Compound	Space group	Case	Functional	Average volume per atom [A^3/atom]	measured
monoclinic Y₂WO₆	-	-	HSE06 hybrid DFT	12.4	Y2WO6 (P212121): volume 13.01 Å³/atom (diffraction)
YSc₂InN	P4/mmm, #123	-0.75% uniaxial strain along [110]	PET-OMAD-S (machine-learned potential)	18.6	-
Cs2SrVCl6	Fm-3m	-	r2SCAN+U+rVV10	29.8	-
Na₂FeNiAs₂	P4̄m2, #115	-	r2SCAN meta-GGA	18.1	-
Ti₂RhPtZn₂	P6̄m2, #187	-	GGA-PBEsol	14.3	-
Ti₅Al	Cmmm, #65	-1.6% biaxial strain in the (001) plane	EAM (force field)	17.0	-
LuTiO3I	C2/m	-	r2SCAN+rVV10	18.4	-
FeCo₄Al	C2/m, #12	-	r2SCAN meta-GGA	11.4	-
C₂H₈Cl₂N₄Se₂Zn	P1̄, #2	-	rVV10	14.1	-
MnFeO₂	P4̄m2, #115	-	r2SCAN+U	12.6	-
Ru₃Ge	Fm3̄m, #225	-	DFT-LDA	13.4	-
YMoO₃	Pnma, #62	-	r2SCAN meta-GGA	12.1	-
wurtzite InAs	-	+2% uniaxial strain along [11-20]	DFT-LDA	27.7	unstrained InAs (F-43m): volume 27.79 Å³/atom (diffraction)
DyAs	Fm-3m	-	r2SCAN+rVV10	24.2	volume 24.14 Å³/atom (diffraction)
SeO₂	P2₁/m, #11	no spin	r2SCAN+rVV10	15.4	SeO2 (P42/mbc): volume 14.58 Å³/atom (139 K, diffraction)
IrTe₂	Pnnm, #58	-	vdW-DF-cx	24.1	IrTe2 (C2): volume 23.77 Å³/atom (100 K, diffraction)
OsNi₁₂Ga₃	P4/mmm, #123	-	GGA-PBEsol	11.0	-
Mg₂InSi	P2₁/m, #11	-	r2SCAN meta-GGA	21.0	-
Mg₂ZnO₃	P3̄m1, #164	-	r2SCAN meta-GGA	9.4	-
Ce₃MnGaS₇	P6₃, #173	-	r2SCAN meta-GGA	22.5	-
NpS	Fm3̄m, #225	-	HSE06 hybrid DFT	21.3	-
Ba₃Sr₃Ag₄Te₁₄	P3̄, #147	-	r2SCAN+rVV10	33.4	-
Sc₃FeSn	Pm3̄m, #221	-	r2SCAN meta-GGA	21.8	-
SrIr₄In₆	I4̄2m, #121	-	r2SCAN meta-GGA	22.1	-
Na₂Ga₂GeS₆	Fdd2, #43	-	HSE06 hybrid DFT	24.1	volume 23.31 Å³/atom (293 K, diffraction)
RbTlPb₂Cl₆	R3, #146	-	AM05	34.2	-
YPd	Cmcm, #63	+2.4% uniaxial strain along [010]	HSE03	22.7	-
Sr₂IrCuN	P4/mmm, #123	-	r2SCAN meta-GGA	21.7	-
AlB4N3P2	R3m	-3% biaxial strain in the (0001) plane	r2SCAN meta-GGA	8.7	-
ZrTiS4	P2/m	-	r2SCAN+D3(BJ)	20.9	-
LiAcP₄O₁₂	C2/c, #15	-	r2SCAN meta-GGA	13.6	-
Ti₄WCu₃	P4/mmm, #123	-	MACE-MPA-0 (machine-learned potential)	15.0	-